First-principles data

Task: estimate the DFT-r2SCAN result for MoFeSi (Cmcm).
Answer: volume per atom 12.4 Å3/atom

Q: What does EAM (force field) give for L10 AgPd ((1+1) SL)?
A: The volume per atom is 15.7 Å3/atom.

Q: What does DFT-PBEsol give for Y5C (R-3m)?
A: The volume per atom is 26.8 Å3/atom.

Task: estimate the DFT-r2SCAN result for Be4Se3O (P-43m) (+1% strain applied along the [110] axis).
Answer: volume per atom 14.2 Å3/atom

Q: What does r2SCAN+rVV10 give for NaCl-type lanthanum antimonide?
A: The volume per atom is 34.8 Å3/atom.
Experimentally, LaSb (Fm-3m) has a volume of 34.35 Å³/atom (diffraction).

Q: What does DFT-PBEsol give for barium peroxide (BaO2) (Immm)?
A: The volume per atom is 17.8 Å3/atom.
When BaO2 (I4/mmm) is measured, the volume is 16.33 Å³/atom (diffraction).

Q: What does r2SCAN+U+rVV10 give for InMoF6 (C2/m)?
A: The volume per atom is 13.7 Å3/atom.

Task: estimate the MACE-MPA-0 (machine-learned potential) result for HfSn3O8 (P422).
Answer: volume per atom 11.4 Å3/atom

Q: What does r2SCAN+rVV10 give for CaMgBi2 (P4/nmm)?
A: The volume per atom is 29.4 Å3/atom.

Task: estimate the r2SCAN+U result for InVF4 (C2/c).
Answer: volume per atom 14.8 Å3/atom

Task: estimate the DFT-r2SCAN result for Ta3Nb3Pt2 (Pmm2).
Answer: volume per atom 17.3 Å3/atom

Task: estimate the HSE12s result for Ir5Pt (Cmmm) (+1% (001) biaxial strain).
Answer: volume per atom 14.2 Å3/atom